Calculated properties

| Formula | Space group | Case | experiment | Method | Remark | Result |
|---|---|---|---|---|---|---|
| Cd<sub>2</sub>Ca<sub>2</sub>As<sub>2</sub>Se | R-3m, rhombohedral | - | - | HSE06 hybrid DFT | - | calculated energy band gap 1.69 eV |
| spinel Cr<sub>2</sub>ZnSe<sub>4</sub> | - | - | a = 10.443 Å (cubic) | r2SCAN0 | - | unit cell dimension a 10.526 Å |
| RbBiMnSe3 | P21/m | - | - | r2SCAN+rVV10 | - | calculated lowest direct bandgap 1.77 eV; calculated fundamental gap including spin–orbit effects 1.16 eV |
| Te<sub>2</sub>Se | - | sheet, bilayer, 180° twist, Te on top of Te | - | r2SCAN+D3(BJ) | - | adhesion energy between the two layers 0.328 J m⁻² |
| hafnium zirconium selenide Hf<sub>2</sub>ZrSe<sub>6</sub> | C2/m, monoclinic | electrons | - | r2SCAN + spin-orbit coupling | The undoped crystal's own electrons and holes change the coefficient by 10 μV/K or more up to 10¹⁸ per cm³ at 600 K and up to 10¹⁹ at 900 K, and the second set's often at heavier doping and lower temperature too. Those values hang on the gap, and on giving electrons and holes the same relaxation time. r2SCAN usually makes a gap too narrow. HSE06 gives these bands a gap of 0.77 eV | Seebeck coefficient at 900 K and a carrier concentration of 1e+18 cm⁻³ -57 μV K⁻¹; Seebeck coefficient at 900 K and a carrier concentration of 1e+19 cm⁻³ -259 μV K⁻¹; Seebeck coefficient at 900 K and a carrier concentration of 1e+20 cm⁻³ -285 μV K⁻¹; Seebeck coefficient at 900 K and a carrier concentration of 1e+21 cm⁻³ -116 μV K⁻¹ |
| cobalt arsenide CoAs<sub>2</sub> | P2<sub>1</sub>/c, monoclinic | (001) surface, outermost layer As, subsurface As and Co, from the bulk band edges | - | r2SCAN meta-GGA | - | surface EA 4.79 eV |
| tin vanadium oxide SnVO<sub>4</sub> | Cmmm, orthorhombic | start: r²SCAN | - | spin-polarised G0W0@r2SCAN (with r2SCAN+U's spin-orbit coupling added) | - | QP gap E<sub>g</sub> (G0W0/r2SCAN, with spin-orbit interaction) 1.43 eV; energy separation between spin-up and spin-down conduction band minima from single-shot GW on r2SCAN with SOC 0.70 eV; onset of unoccupied d states measured from the conduction band bottom (G0W0+SOC, r2SCAN starting point) 0.00 eV |
| rubidium sodium cobalt fluoride Rb<sub>2</sub>NaCoF<sub>6</sub> | Immm, orthorhombic | - | - | r2SCAN+U shifted to the HSE06 gap | - | static index of refraction (electronic only) 1.50; high-frequency dielectric constant ε<sub>∞</sub> 2.26; optical constant n at 589 nm 1.52; Abbe number 44; optical absorption edge at 1 μm⁻¹ (direct transitions only) 5.02 eV; calculated optical absorption onset relative to E<sub>g</sub> 0.94 eV |
| M'-type TaYO<sub>4</sub> | - | - | volume 12.22 Å³/atom (diffraction) | PBE+D3 | - | cell volume per atom 12.3 A^3/atom |
| francium oxide Fr<sub>2</sub>O | R-3m, rhombohedral | - | - | HSE06 hybrid DFT | - | calculated energy band gap 1.67 eV |
| lithium copper oxide LiCuO | I4/mmm, tetragonal | manganese at the lithium position, in the growth limit that most favours this defect | - | r2SCAN with HSE06 band edges | - | formation energy in the +1 charge state with the Fermi level at the valence band maximum 2.00 eV; formation energy in the 0 charge state with the Fermi level at the valence band maximum 3.73 eV; formation energy in the -1 charge state with the Fermi level at the valence band maximum 6.44 eV |
| silver bismuth oxide AgBiO<sub>2</sub> | P2<sub>1</sub>/m, monoclinic | - | - | HSE06 with spin-orbit coupling | - | signed inversion gap at the HSE06 level (positive if normal, negative if inverted) 2.90 eV; HSE06 band gap including spin–orbit coupling 2.11 eV; topological energy gap from the HSE06 hybrid functional 0.00 eV |